Simulation summary

With r²SCAN, we obtain for Fe3Ni2 [No. 166] a reflectance (λ = 450 nm) of 56 %, a reflectance (λ = 550 nm) of 58 %, a reflectance (λ = 633 nm) of 60 % and a reflectance (λ = 650 nm) of 61 %.

Calculations on Ga2NdNi [No. 65] with BEEF-vdW yield a mean atomic volume of 19.5 A^3/atom. When it is measured, the volume is 19.02 Å³/atom (diffraction).

Calculations on O4SeSr [No. 14] (temp. 300 K) with r²SCAN yield a cubic anharmonicity of the forces at classical thermal amplitudes as a percentage of the harmonic term of 16, a percent 4-phonon contribution to τ⁻¹ of heat-carrying phonons of 21 and a tunnelling contribution as a percentage of thermal conductivity of 24.

With r2SCAN+U shifted to the HSE06 gap, we obtain for Fe2La2O7Ra [No. 139] a zero-frequency electronic refractive index of 2.18, a high-frequency dielectric constant of 4.77, a refractive index at a wavelength of 589 nm of 2.26, a double refraction at long wavelengths of 0.037, a Δn at 589 nm of 0.039 and a constringence of 21.

With r²SCAN, we obtain for Pd2IrTe2 [Ibam] an electric field gradient (EFG) Vzz at palladium nuclei of -3.33 ×10²¹ V/m², an absolute value of the nuclear quadrupole coupling constant of palladium of 53.1 MHz, a frequency of the uppermost Pd NQR line of 15.3 MHz, an electric field gradient (EFG) Vzz at tellurium nuclei of -11.5 ×10²¹ V/m² and an asymmetry parameter η of the Te EFG tensor of 0.67.

Calculations on a tellurium atom occupying a phosphorus lattice site (site 1 of 3) in Ca2Ir3P4Rh [No. 21] (sublattice concentration 1/12) with MACE-MPA-0 (machine-learned potential) yield a ΔE_sub of 2.16 eV.

Calculations on SY3Zn [No. 62] with r2SCAN+rVV10 yield an absolute value of the nuclear quadrupole coupling constant of sulfur of 1.32 MHz and a frequency of the uppermost S NQR line of 0.725 MHz.

With r²SCAN, we obtain for CaIn4Rh2Sr [No. 38] a 4d orbital population per Rh atom (occupied states) of 8.6, a rhodium 4d band centre (filled states only, Fermi level at zero) of -1.99 eV, a 5s orbital population per In atom (occupied states) of 1.2, an indium 5s band centre (filled states only, Fermi level at zero) of -5.71 eV, a 5p orbital population per In atom (occupied states) of 2.3 and an indium 5p band centre (filled states only, Fermi level at zero) of -2.57 eV.

Calculations on Mn2Ir4GaAl [P4/mmm] with PBEsol+DMFT yield a highest long-lived on-site d-electron moment in the paramagnetic (PM) phase of 3.726 μB and a maximum equal-time d-shell moment of 3.866 μB.

With r2SCAN with spin–orbit coupling, we obtain for FeGa3Ge2Sc3 [No. 189] an orbital moment μL of Sc for spins parallel to the c axis of -0.003 μB and a μ_orb of Sc (spins ∥ a) of -0.001 μB.

Calculations on Ba5La [No. 123] with HSE06 (remark: doubtful: it relaxed to a cell whose proportions differ from the given one's by over 8%) yield a mean atomic volume of 61.9 A^3/atom.

Calculations on CaGeRh3Sn [No. 187] with HSE06 yield a calculated energy gap of 0.00 eV.